Computed values

TaNi4Ag in No. 216 by r²SCAN => ΔH_f -0.1 eV atom⁻¹
Zn2VWO6 in No. 14 by r²SCAN+U => Pugh's ductility index (B/G) 2.32, longitudinal wave velocity 6.60 km/s, shear wave velocity 3.45 km/s, average acoustic velocity 3.86 km/s, Debye temperature 528 K, minimum lattice thermal conductivity κ_min 1.6 W/m·K
K2PaI8 in No. 12 by r²SCAN+rVV10 => ΔH_f -1.1 eV atom⁻¹
Mg3MnNi8 in No. 160 by r²SCAN => C11 247 GPa, C12 95.0 GPa, C13 86.4 GPa, C33 256 GPa, C44 67.1 GPa, C14 -12.1 GPa
Ra2IrNiO6 in No. 225, neutral oxygen vacancy (V_O), cell size N_atoms = 30 by r²SCAN => theoretical electronic gap between occupied and empty levels 0.000 eV
InAlSe3 in No. 9 by PBEsol => average electron effective mass 0.16 m₀
Ta3Au2 in No. 139 by r²SCAN => interband imaginary permittivity ε″ at 0.5 eV 44, interband imaginary permittivity ε″ at 0.75 eV 26, interband imaginary permittivity ε″ at 1 eV 22, interband imaginary permittivity ε″ at 1.25 eV 27, interband imaginary permittivity ε″ at 1.5 eV 25, interband imaginary permittivity ε″ at 2 eV 21
wurtzite zinc oxide in No. 186, tin substituting for zinc paired with lithium substituting for zinc (Sn_Zn–Li_Zn) by HSE06 (remark: shallow levels aren't counted) => charge state with the lowest formation energy at every E_F in the gap 1 e
AgInTeSe in P1, P1 order with 58% unlike pairs by HSE06 => E − E(I212121 ordering) -0.374 meV atom⁻¹
Ir2AuZn8 in Cmmm by r²SCAN => ΔH_f -0.2 eV atom⁻¹
Zr2TaC2 in No. 15 by r²SCAN => net magnetization 0.0 μB/atom
Ba2MgSi2O7 in C2/c, Li on Mg's site by r²SCAN with HSE06 band edges (remark: further charges may be stable) => ZPL energy for electron capture by the 0 charge state 4.51 eV, relaxation energy for electron capture in charge state 0 1.47 eV, average phonon energy for electron capture in charge state 0 68 meV, lower-bound estimate of the Huang–Rhys parameter S for electron trapping in charge state 0 21.7, classical barrier height E_b for radiationless electron capture at defect charge 0 1.57 eV, PL band maximum ħω_max for radiative capture of a CBM electron in charge state 0 3.04 eV
CaAl2SiO6 in No. 9, oxygen vacancy (V_O), Wyckoff 4a (0.37, 0.22, 0.08), at the chemical potential limit that most favors the defect by r²SCAN with HSE06 band edges (remark: further charges may be stable) => defect formation enthalpy with the Fermi energy at midgap 0.66 eV
La3SiN4F in No. 62 by r²SCAN => average electron effective mass 1.60 m₀
Zr2ON2 in P1 by r²SCAN => C45 8.5 GPa, C46 0.5 GPa, C56 -0.1 GPa
InSnF3 in No. 8 by HSE06 => theoretical direct gap E_g^dir 3.44 eV, theoretical SOC-corrected band gap 2.45 eV, theoretical lowest direct bandgap including spin-orbit interaction 3.39 eV
ScZn2 in No. 194 by r²SCAN => bulk modulus B_0 92 GPa
Na3C4H in No. 51 by r²SCAN+rVV10 => mean atomic volume 16 Å^3/atom
Eu2YAl6Ge6 in No. 162 by PBEsol => mean atomic volume 21 Å^3/atom
CsTa5W4Si18N36 in No. 174 by PBEsol => shear modulus G 42 GPa, elastic modulus (E) 105 GPa
Sc6Sb2As3Te in No. 12 by r²SCAN => antimony electric field gradient (V_zz) -1.08 ×10²¹ V/m², (V_xx − V_yy)/V_zz at the Sb site 0.29, abs(C_Q) for Sb 14.2 MHz, highest pure quadrupole resonance frequency of antimony 4.19 MHz, tellurium electric field gradient (V_zz) 2.56 ×10²¹ V/m², (V_xx − V_yy)/V_zz at the Te site 0.32
wurtzite MnTe in P63mc by HSE06 => mean atomic volume 32 Å^3/atom [experiment: MnTe (P63/mmc): volume 26.62 Å³/atom (diffraction)]
CaAcGaO4 in No. 107, using the SrAcGaO4 cell parameters by r²SCAN+D3(BJ) => ε_s 43
amorphous Zr66.7Ni33.3 by r²SCAN (remark: a learned potential made the glass) => mass density 7.09 g/cm3
Ti2ON2 in No. 1 by r²SCAN => Pugh's ductility index (B/G) 2.02, longitudinal wave velocity 9.31 km/s, shear wave velocity 5.09 km/s, average acoustic velocity 5.67 km/s, Debye temperature 772 K, minimum lattice thermal conductivity κ_min 2.3 W/m·K
ordered CdSe0.25S0.75 in No. 160, hole trapped by its own lattice distortion by r²SCAN+rVV10 (remark: no self-trapped carrier was found) => E_ST 0.00 eV
FeNi2Bi in No. 225 by r²SCAN+rVV10 => mean atomic volume 14 Å^3/atom
U5Re3C8 in P4/mbm by r²SCAN => ΔH_f -0.3 eV atom⁻¹
CuFe2Cl8 in C2/m by HSE06 => magnitude of the largest Fe magnetic moment within atomic spheres 3.88 Bohr magnetons, magnitude of the largest Cu magnetic moment within atomic spheres 0.67 Bohr magnetons, magnitude of the largest Cl magnetic moment within atomic spheres 0.19 Bohr magnetons
LiAgMnCl6 in P-31c by r²SCAN+U => spin splitting between the valence band edges 0.14 eV, CBM offset between the two spin channels 2.30 eV
La2AuZn7 in P-4m2 by r²SCAN => volume-normalised absorption cross-section of a small spherical particle in water over 400–700 nm 25 μm²/μm³, volume-normalised absorption cross-section of a small spherical particle in water over 700–1350 nm 4.5 μm²/μm³
IrSe2F in No. 12, absolute temperature 600 K by r²SCAN => 50% quantile of the κ_L-weighted phonon frequency distribution 55 cm⁻¹, 90% quantile of the κ_L-weighted phonon frequency distribution 121 cm⁻¹